{"compound": "Li1 Na1 Nb2 O6", "space_group": "R3, #146", "system": "+0.75% shear, axes [0001] and [1-100]", "method": "DFT-PBE", "calculated smallest direct gap [eV]": 3.232}
{"compound": "fluorite-type SrCl2", "space_group": "Fm-3m", "method": "GW (G0W0 from PBEsol)", "calculated smallest direct gap [eV]": 8.044, "observed": "band gap = 7.5 eV (Cl K and L2)"}
{"compound": "Mg1 O2 Zn1", "space_group": "P3m1, #156", "method": "GW (G0W0 from PBE)", "calculated smallest direct gap [eV]": 3.570, "observed": "Mg1 O2 Zn1 (alloy, P63mc): band gap = 4.5 eV (film)"}
{"compound": "diamond cubic elemental silicon", "space_group": "Fd-3m, #227", "system": "at 2 gigapascals", "method": "GW (G0W0 from PBE)", "calculated smallest direct gap [eV]": 3.202, "observed": "Si (Fd-3m) at ambient pressure: smallest direct gap = 3.4 eV (300 K)"}
{"compound": "As3 Ga2 In1", "space_group": "I-4m2, #119", "method": "hybrid DFT (HSE06)", "calculated smallest direct gap [eV]": 0.904}
{"compound": "alpha-GeTe", "space_group": "R3m", "system": "at 0.5 GPa", "method": "HSE06@PBE", "calculated smallest direct gap [eV]": 0.994}
{"compound": "cubic BaF2", "space_group": "Fm-3m", "system": "at 6 GPa", "method": "DFT (r2SCAN)", "calculated smallest direct gap [eV]": 7.840, "observed": "BaF2 (Fm-3m) at ambient pressure: smallest direct gap = 11.0 eV (far-UV reflectance)"}
{"compound": "B2 P1 Sb1", "space_group": "R3m, #160", "system": "biaxially strained by +1% in the (0001) plane", "method": "rev-vdW-DF2", "calculated smallest direct gap [eV]": 1.244}
{"compound": "Ge3 Si1", "space_group": "P-4m2, #115", "method": "DFT-PBEsol", "calculated smallest direct gap [eV]": 0.567}
{"compound": "F6 Rb3 Y1", "space_group": "I4/mmm, #139", "method": "PBE+U", "calculated smallest direct gap [eV]": 5.026}
{"compound": "rock-salt caesium fluoride", "system": "at 3 gigapascals", "method": "HSE06@PBE", "calculated smallest direct gap [eV]": 7.500}
{"compound": "Se1 Te1 W1", "space_group": "P-3m1, #164", "method": "LDA (VWN)", "calculated smallest direct gap [eV]": 1.357}
{"compound": "Cd2 S1 Se1", "space_group": "Amm2, #38", "method": "r2SCAN+rVV10", "calculated smallest direct gap [eV]": 0.982}
{"compound": "Ga1 Ge1 H1 Sr1", "space_group": "P3m1, #156", "system": "constrained to the BaGaGeH lattice", "method": "WC", "remark": "doubtful: the gap is so narrow that the bands may be crossed or inverted", "calculated smallest direct gap [eV]": 0.053}
{"compound": "ZB gallium monoarsenide", "system": "-4.5% (111) biaxial strain, out-of-plane dimension fixed", "method": "GW (G0W0 from LDA)", "calculated smallest direct gap [eV]": 1.501, "observed": "unstrained GaAs (zincblende, F-43m): band gap = 1.43 eV"}
{"compound": "In1 Na1 Se2", "space_group": "R-3m, #166", "system": "at 1 gigapascals", "method": "HSE06@PBE", "calculated smallest direct gap [eV]": 2.103}
{"compound": "calcium dichloride (CaCl2)", "space_group": "Fm-3m, #225", "method": "hybrid DFT (HSE06)", "calculated smallest direct gap [eV]": 6.411, "observed": "CaCl2 (Pnnm): band gap = 10.5 eV (single crystal, XPS and quantum yield)"}
{"compound": "zinc-blende BeS", "space_group": "F-43m", "method": "DFT (LDA)", "calculated smallest direct gap [eV]": 5.484}
{"compound": "Ge4SSeTe2", "space_group": "Pm", "method": "rev-vdW-DF2", "calculated smallest direct gap [eV]": 0.631}
{"compound": "Pb2SbTaO6", "space_group": "Amm2", "method": "HSE06@PBE", "calculated smallest direct gap [eV]": 1.581}
{"compound": "2H-aluminum monophosphide", "method": "MS2", "calculated smallest direct gap [eV]": 3.117, "observed": "AlP (phase not stated): smallest direct gap = 3.62 eV (77 K)"}
{"compound": "InAlAs2", "space_group": "Pmn21", "method": "PBE+D3(BJ)", "calculated smallest direct gap [eV]": 0.683}
{"compound": "B3 beryllium telluride", "method": "GW (G0W0 from PBE)", "calculated smallest direct gap [eV]": 4.644, "observed": "smallest direct gap = 4.2 eV"}
{"compound": "Al1 In1 Mg1 O4", "space_group": "R3m, #160", "system": "constrained to the CdInAlO4 lattice", "method": "DFT (r2SCAN)", "calculated smallest direct gap [eV]": 2.953}
{"compound": "Cd1 Pb1 S1 Te1", "space_group": "R3m, #160", "system": "(11-20) facet, film thickness 4.3 Å", "method": "GLLB-SC", "calculated smallest direct gap [eV]": 3.756}
{"compound": "zinc-blende InP", "space_group": "F-43m", "system": "+1.5% biaxial strain in the (111) plane", "method": "HSE06@PBE", "calculated smallest direct gap [eV]": 1.080, "observed": "unstrained InP (zincblende, F-43m): band gap = 1.42 eV"}
{"compound": "cubic cesium cadmium tribromide", "method": "HSE06@PBE", "calculated smallest direct gap [eV]": 2.317, "observed": "CsCdBr3 (P63/mmc): optical gap = 4.1 eV (experimental value quoted from earlier work)"}
{"compound": "S1 Se1 Sn1", "space_group": "R3m, #160", "method": "DFT (LDA)", "calculated smallest direct gap [eV]": 0.425}
{"compound": "cubic boron monoarsenide", "space_group": "F-43m, #216", "method": "PBE0", "calculated smallest direct gap [eV]": 4.852, "observed": "smallest direct gap = 4.12 eV (298 K, ellipsometry)"}
{"compound": "Al1 Ga1 N2", "space_group": "P3m1, #156", "system": "biaxially strained by +3% in the (0001) plane", "method": "rSCAN", "calculated smallest direct gap [eV]": 2.964}
{"compound": "bulk Janus 2H-MoSSe", "system": "+2% (0001) biaxial strain, out-of-plane dimension fixed", "method": "HSE06@PBE", "calculated smallest direct gap [eV]": 1.808}
{"compound": "Se1 Te1", "space_group": "C2, #5", "method": "GLLB-SC", "calculated smallest direct gap [eV]": 0.940, "observed": "Se0.5Te0.5 (alloy, P3121): optical gap = 0.75 eV (approximate, nominal composition, optical absorption)"}